Computed values

| formula | space group | case | theory | computed E_g^dir [eV] | measured |
|---|---|---|---|---|---|
| tetragonal ordered Sn0.5Si0.5O2 | I-4 | - | GW (G₀W₀@LDA) | 6.382 | - |
| β-GaSe | P63/mmc | at 1 GPa | PBE+D3(BJ) | 0.855 | GaSe (P63/mmc) at ambient pressure: smallest direct gap 1.97 eV (powder, diffuse reflectance) |
| fluorite-type SnO2 | Fm-3m | - | LDA | 1.780 | SnO2 (rutile, P42/mnm): band gap 3.62 eV (298 K) |
| Ge4S3Se5 | C2 | -2% biaxial strain in the (001) plane | r²SCAN | 2.260 | - |
| zinc-blende GaAs | F-43m | +1.5% shear strain between [110] and [001] | GW (G₀W₀@PBE) | 1.146 | unstrained GaAs (zincblende, F-43m): band gap 1.43 eV |
| trigonal GaBaSiH | P3m1 | - | GW (G₀W₀@LDA) | 1.250 | - |
| GeSi3C4 | P3m1 | -1.5% biaxial strain in the (0001) plane | GGA-PBE | 3.301 | - |
| perovskite KMgF3 | Pm-3m | +2.4% biaxial strain in the (001) plane | HSE | 9.544 | - |
| rock-salt SrTe | - | -3% uniaxial strain along [001] | HSE06@PBE | 3.134 | unstrained SrTe (Fm-3m): smallest direct gap 3.6 eV (optical spectroscopy) |
| tetragonal BaO2 | - | -1.2% biaxial strain in the (001) plane | PBE0@PBE | 4.721 | - |
| rock-salt CsBr | - | - | GGA-PBE | 4.282 | CsBr (CsCl type, Pm-3m): band gap 7.3 eV (mostly low-temperature values) |
| trigonal Au3CsS2 | P-3m1 | - | r²SCAN | 2.541 | - |
| monoclinic In3Ga2ScN6 | Cm | - | GGA-PBEsol | 0.824 | - |
| TaNbO5 | P21/m | +2.25% shear strain between [100] and [010] | GGA-PBEsol | 2.689 | - |
| wurtzite CdS | - | - | BLYP | 0.876 | band gap 2.42 eV (hexagonal) |
| α-MgH2 | - | - | PBE0 | 6.529 | - |
| monoclinic SnTi2Pb3O9 | Pm | -0.8% uniaxial strain along [010] | GGA-PBE | 2.033 | - |
| rock-salt KCl | Fm-3m | at 2 GPa | GGA-PBEsol | 5.389 | KCl (Fm-3m) at ambient pressure: band gap 8.4 eV (direct) |
| cubic Zr2BiKO6 | Fm-3m | - | HSEsol | 1.913 | - |
| wurtzite AlN | P63mc | +2% biaxial strain in the (0001) plane, other dimensions held | GW (G₀W₀@PBE) | 5.255 | unstrained AlN (adamantine, P63mc): band gap 6.2 eV (300 K) |
| LiTaO3 | Cmcm | - | RPBE | 3.802 | LiTaO3 (R3c): smallest direct gap 4.9 eV (298 K) |
| orthorhombic TaLuO4 | Pnc2 | - | LDA | 3.704 | - |
| rhombohedral CHf3O8 | R3m | - | HSEsol | 5.092 | - |
| cubic InSb | F-43m | on the lattice of GaSb | GGA-PBEsol | 0.776 | unstrained InSb (zincblende, F-43m): band gap 0.18 eV (298 K) |